DFT results

Formula; Symmetry; Method; Remark; Result; measured
LaPtSbO6; P312; MACE-MPA-0 (machine-learned potential); -; "elastic stiffness constant C44 45.43 GPa; Poisson's ratio (Hill) 0.343; vL (polycrystal) 5.111 km s⁻¹; shear sound speed (polycrystalline) 2.497 km s⁻¹; Debye temperature ΘD from the average sound velocity 344.2 K"; -
NiPt4Ag3; P3m1; MACE-MPA-0 (machine-learned potential); -; "elastic stiffness constant C44 27.13 GPa; Poisson's ratio (Hill) 0.376; vL (polycrystal) 3.699 km s⁻¹; shear sound speed (polycrystalline) 1.647 km s⁻¹; Debye temperature ΘD from the average sound velocity 219.8 K"; -
ordered CdSn2Se2.5Te0.5; P3m1; PET-OMAD-S (machine-learned potential); -; "elastic stiffness constant C44 26.01 GPa; Poisson's ratio (Hill) 0.333; vL (polycrystal) 3.521 km s⁻¹; shear sound speed (polycrystalline) 1.761 km s⁻¹; Debye temperature ΘD from the average sound velocity 199.3 K"; -
CdHg2Zn2Se5; R3m; DFT-PBEsol; -; "elastic stiffness constant C44 15.62 GPa; Poisson's ratio (Hill) 0.354; vL (polycrystal) 3.445 km s⁻¹; shear sound speed (polycrystalline) 1.639 km s⁻¹; Debye temperature ΘD from the average sound velocity 185.2 K"; -
Li; Im-3m; optB88-vdW; from a calculation that gave no moduli; "elastic stiffness constant C44 11.1 GPa; elastic stiffness constant C66 11.1 GPa"; C44 9.9 GPa
ordered Ga0.75Al0.25P0.75Sb0.25; R3m; PET-OMAD-S (machine-learned potential); -; "elastic stiffness constant C44 34.33 GPa; maximum zone-centre vibrational frequency of the computational cell 397.6 cm-1; Poisson's ratio (Hill) 0.264; empirically estimated Vickers hardness 5.955 GPa; vL (polycrystal) 5.386 km s⁻¹; shear sound speed (polycrystalline) 3.052 km s⁻¹"; -
Mn3Ni; I4/mmm; MEAM (force field); -; "elastic stiffness constant C44 61.10 GPa; Poisson's ratio (Hill) 0.352; vL (polycrystal) 5.213 km s⁻¹; shear sound speed (polycrystalline) 2.489 km s⁻¹; Debye temperature ΘD from the average sound velocity 362.8 K"; -
Sr2CuSb; I4/mmm; SevenNet-l3i5+D3(BJ) (machine-learned potential); -; "elastic stiffness constant C44 16.55 GPa; Poisson's ratio (Hill) 0.346; vL (polycrystal) 3.393 km s⁻¹; shear sound speed (polycrystalline) 1.647 km s⁻¹; Debye temperature ΘD from the average sound velocity 179.2 K"; -
MnCr3Pt12; Im-3m; DFT-PBEsol; -; "elastic stiffness constant C44 125.4 GPa; maximum site-projected spin moment 3.771 μB; Poisson's ratio (Hill) 0.323; vL (polycrystal) 4.670 km s⁻¹; shear sound speed (polycrystalline) 2.389 km s⁻¹; Debye temperature ΘD from the average sound velocity 327.3 K"; -
Lu2Pt2In; P4/mbm; SevenNet-0 (machine-learned potential); -; "elastic stiffness constant C44 32.03 GPa; Poisson's ratio (Hill) 0.383; vL (polycrystal) 3.271 km s⁻¹; shear sound speed (polycrystalline) 1.424 km s⁻¹; Debye temperature ΘD from the average sound velocity 172.7 K"; -
Ca2Zn2SiAl; P-6m2; PET-OMAD-S (machine-learned potential); -; "elastic stiffness constant C44 38.00 GPa; Poisson's ratio (Hill) 0.238; vL (polycrystal) 4.927 km s⁻¹; shear sound speed (polycrystalline) 2.890 km s⁻¹; Debye temperature ΘD from the average sound velocity 345.7 K"; -
Pd2Ag2Zn; I4/mmm; PET-OMat-S (machine-learned potential); -; "elastic stiffness constant C44 61.92 GPa; Poisson's ratio (Hill) 0.342; vL (polycrystal) 4.054 km s⁻¹; shear sound speed (polycrystalline) 1.987 km s⁻¹; Debye temperature ΘD from the average sound velocity 264.0 K"; -
Ba2Zn7Sn; P-4m2; PET-OMat-S (machine-learned potential); -; "elastic stiffness constant C44 21.37 GPa; Poisson's ratio (Hill) 0.338; vL (polycrystal) 3.126 km s⁻¹; shear sound speed (polycrystalline) 1.545 km s⁻¹; Debye temperature ΘD from the average sound velocity 180.0 K"; -
Sc3ZnAl2; P4/mmm; PET-MAD-S 1.6 (machine-learned potential); -; "elastic stiffness constant C44 79.25 GPa; Poisson's ratio (Hill) 0.235; vL (polycrystal) 6.074 km s⁻¹; shear sound speed (polycrystalline) 3.577 km s⁻¹; Debye temperature ΘD from the average sound velocity 442.3 K"; -
BeCuAgSnTe4; I-4; DFT-PBEsol; -; "elastic stiffness constant C44 28.24 GPa; maximum zone-centre vibrational frequency of the computational cell 439.8 cm-1; ΔE_mix vs. I-4 BeCu2SnTe4 and I-4 BeAg2SnTe4 1.721 meV/atom; Poisson's ratio (Hill) 0.320; vL (polycrystal) 3.658 km s⁻¹; shear sound speed (polycrystalline) 1.884 km s⁻¹"; -
LaPdGa; P-6m2; PET-OMAD-S (machine-learned potential); doubtful: it relaxed to a cell whose proportions differ from the given one's by over 8%; "elastic stiffness constant C44 17.57 GPa; Poisson's ratio (Hill) 0.417; vL (polycrystal) 3.361 km s⁻¹; shear sound speed (polycrystalline) 1.268 km s⁻¹; Debye temperature ΘD from the average sound velocity 153.6 K"; -